First-principles data

PET-OMAD-S (machine-learned potential) gives α-GeTe (space group R3m) (at 3 GPa) an elastic modulus C44 of 51.35 GPa, a Poisson's ratio (Voigt–Reuss–Hill average) of 0.267, a polycrystalline longitudinal sound velocity of 3.694 km/s, a polycrystalline transverse sound velocity of 2.082 km/s and a Debye temperature derived from elastic moduli of 237.7 K. Measurements on GeTe (R3m) at ambient pressure find a Poisson's ratio of 0.27 (resonant ultrasound spectroscopy at room temperature), a longitudinal speed of sound of 2.98 km/s (polycrystal, 300 K, resonant ultrasound) and a transverse speed of sound of 1.8 km/s (polycrystal, resonant ultrasound spectroscopy). Measurements on GeTe (trigonal, distorted NaCl, R3m) at ambient pressure find a Debye temperature of 205 K (calorimetric, three-dimensional Debye fit, 50 K to room temperature).
PET-OMAD-S (machine-learned potential) gives Al₃PSb₂ (space group I4̄m2, tetragonal) an elastic modulus C44 of 40.22 GPa, a Poisson's ratio (Voigt–Reuss–Hill average) of 0.278, an empirical Vickers hardness estimate of 4.731 GPa, a polycrystalline longitudinal sound velocity of 5.180 km/s, a polycrystalline transverse sound velocity of 2.872 km/s and a Debye temperature derived from elastic moduli of 321.9 K.